| Crystal | Symmetry | Functional | Result | measured |
|---|---|---|---|---|
| tetragonal CaCuO2 | P4/mmm | r²SCAN | bulk modulus 138 GPa | bulk modulus = 96 GPa |
| orthorhombic LaMoB4 | Pbam | HSE | calculated E_gap 0.47 eV | - |
| rhombohedral Sr2AuN | R-3m | r2SCAN shifted to the HSE06 gap | refractive index at 589 nm (E ⊥ c) 3.50; refractive index along the c axis at 589 nm 3.99 | - |
| Sr2MgPd4Sn3 | P-4m2 | r²SCAN | interband ε2 at 3 eV 6.7; interband ε2 at 5 eV 5.4 | - |